Simulation summary

Q: What does r2SCAN+SOC give for SrYScTe4 (P2/m) (remark: The undoped crystal's own electrons and holes change the coefficient by 10 μV/K or more up to 10¹⁸ per cm³ at 600 K and up to 10¹⁹ at 900 K, and the second set's often at heavier doping and lower temperature too. Those values hang on the gap, and on giving electrons and holes the same relaxation time. r2SCAN usually makes a gap too narrow. HSE06 gives these bands a gap of 0.73 eV)?
A: The undoped Seebeck coefficient (third, 300 K) is 13 μV/K, the undoped Seebeck coefficient (third, 600 K) is -58 μV/K and the undoped Seebeck coefficient (third, 900 K) is -94 μV/K.

Task: estimate the DFT (r2SCAN) result for NaTbS2 (R-3m, No. 166).
Answer: bulk modulus 49 GPa

Q: What does r2SCAN+rVV10 give for the K2NiF4-type Ba2ZrS4(001)/tetragonal AgIn5Se8(001) interface?
A: The work of separation is 0.48 J/m², the shortest distance across is 2.41 Å and the interface dipole is -0.80 eV.

Q: What does MS-PBEl give for Mn3Si (Fm-3m, No. 225) (+0.5% (001) biaxial strain)?
A: The density of states within about 0.2 eV of the Fermi level is 0.465 states/eV per atom, the mean Fermi velocity is 2.766 10⁵ m/s, the spin polarisation near the Fermi level is -87.86 % and the largest spin moment on one atom is 1.402 μB.
Measurements on unstrained Mn3Si (DO3, Fm-3m) find an ordered moment of 0.19 μB (for Mn, A,C site).

Task: estimate the PBEsol+DMFT result for V2CrB6 (P6/mmm, No. 191).
Answer: largest lasting moment of a d shell in the paramagnet 0.715 μB, largest instantaneous moment of a d shell 2.012 μB and mass enhancement of the quasiparticles 1.610

Task: estimate the r2SCAN+rVV10 result for the tetragonal Sn(100)/cubic InP(110) interface (remark: this method failed a lab check: work of separation).
Answer: work of separation 0.79 J/m²

Q: What does r2SCAN+rVV10 with HSE06 band edges give for the HfO2(011) [Pbca]/rhombohedral CaCO3(10-11) interface?
A: The valence offset (film less substrate) is -0.05 eV and the conduction offset (film less substrate) is -1.17 eV.

Q: What does DFT (r2SCAN) give for MgRh4Se8 (F-43m, No. 216)?
A: The field gradient Vzz (Mg) is 0.00 ×10²¹ V/m², the field gradient Vzz (Rh) is -2.53 ×10²¹ V/m² and the field gradient's asymmetry (Rh) is 0.00.

Task: estimate the DFT (r2SCAN) result for Sr6Ag2S (P21/c, No. 14).
Answer: resistivity times mean free path along worst axis 41.1 ×10⁻¹⁶ Ω m²

Q: What does DFT (r2SCAN) give for Ba5Au3 (I4/mcm, No. 140)?
A: The states at the Fermi level per eV per atom of its element (Ba 5d) is 0.79 and the states at the Fermi level per eV per atom of its element (Au 5d) is 0.033.

Task: estimate the r2SCAN+rVV10 result for Cs2LiGaAs2 (Ibam).
Answer: nearest neighbours (Ga–As) 2.54 Å, nearest neighbours (Li–As) 2.76 Å and nearest neighbours (Cs–As) 3.53 Å

Q: What does DFT (r2SCAN) give for the (110) surface of Cd2ZrO4 (C2/m, No. 12) (remark: perhaps lowered by a distortion)?
A: The surface energy is 0.7 J/m2.

Task: estimate the DFT (LDA) result for NaLiTa2S4 (P-3m1, No. 164).
Answer: volume 16 Å³/atom

Task: estimate the hybrid DFT (HSE06) result for a thin (11-20)-oriented layer of BaPdAs (thickness ≈ 9 Å).
Answer: computed band gap 0.0 eV

Task: estimate the DFT (r2SCAN) result for VNiP (Pnma, No. 62).
Answer: shear modulus 106 GPa, Young's modulus 267 GPa, Poisson ratio 0.25, density 6.67 g/cm³, hydrostatic bulk modulus 180 GPa and universal anisotropy index 0.17

Task: estimate the DFT (r2SCAN) result for rutile-type SiO2.
Answer: density 4.266 g/cm³, mean distance to the nearest neighbour 1.762 Å, lattice constant a 4.183 Å, lattice constant c 2.673 Å and mean distance from the Si site to its 6 nearest neighbours 1.778 Å
In the lab, it shows a density of 4.29 g/cm³ (stishovite, from X-ray cell) and a = 4.179, c = 2.665 Å (powder).